DFT-PBEsol predicts that orthorhombic LiPt$_2$Cu (space group Pmm2) has a phonon-limited resistivity at 300 K of 5.6 μΩ cm. DFT-PBEsol gives Ti2AlC MAX phase (space group P63/mmc) (at 10 GPa) a phonon-limited resistivity at 300 K of 9.7 μΩ cm. Experiment gives Ti2AlC (P63/mmc) at ambient pressure a resistivity of 36 μΩ cm (295 K). DFT-PBEsol predicts that tetragonal Th$_2$Hg (space group I4/mcm) has a phonon-limited resistivity at 300 K of 39.8 μΩ cm. DFT-r2SCAN predicts that anti-CdI2-type Ti$_2$O (space group P$\bar{3}$m1) has a phonon-limited resistivity at 300 K of 19.7 μΩ cm. DFT-PBEsol gives CeMg2Si2-type BaPd$_2$As$_2$ a phonon-limited resistivity at 300 K of 40.2 μΩ cm. DFT-r2SCAN predicts that CaF2-type NiSi$_2$ (-2.25% uniaxial deformation along [001], cell otherwise fixed) has a phonon-limited resistivity at 300 K of 11.2 μΩ cm. Experiment gives unstrained NiSi2 (Fm-3m) a resistivity of 50 μΩ cm (295 K). DFT-PBEsol gives hexagonal TaP (space group P$\bar{6}$m2) (remark: doubtful) a phonon-limited resistivity at 300 K of 17.8 μΩ cm. As measured, TaP (I41md) has a resistivity of 77.98 μΩ cm (single crystal, in the basal plane, 300 K, dc transport in a PPMS). DFT-r2SCAN predicts that PdTe (space group R-3m) has a phonon-limited resistivity at 300 K of 20.0 μΩ cm. In the lab, PdTe (NiAs-type hexagonal, P63/mmc) shows a resistivity of 61.7 μΩ cm (single crystal, 300 K, four-probe resistivity). DFT-PBEsol predicts that CrB-type NiB ((100) biaxial strain, ε$_∥$ = -2.4%, ε$_⊥$ = 0) has a phonon-limited resistivity at 300 K of 8.2 μΩ cm. Measurements on unstrained NiB (Cmcm) find a resistivity of 50 μΩ cm (298 K). DFT-PBEsol gives trigonal HfNbCN (space group P3m1) a phonon-limited resistivity at 300 K of 24.0 μΩ cm. DFT-PBEsol gives cubic AuIn$_2$ (space group Fm$\bar{3}$m) (-1% uniaxial deformation along [110]) a phonon-limited resistivity at 300 K of 7.6 μΩ cm. As measured, unstrained AuIn2 (Fm-3m) has a resistivity of 6.3 μΩ cm (273 K). DFT-PBEsol predicts that tetragonal Ti$_2$ZrC$_3$ (space group I4/mmm) has a phonon-limited resistivity at 300 K of 21.5 μΩ cm.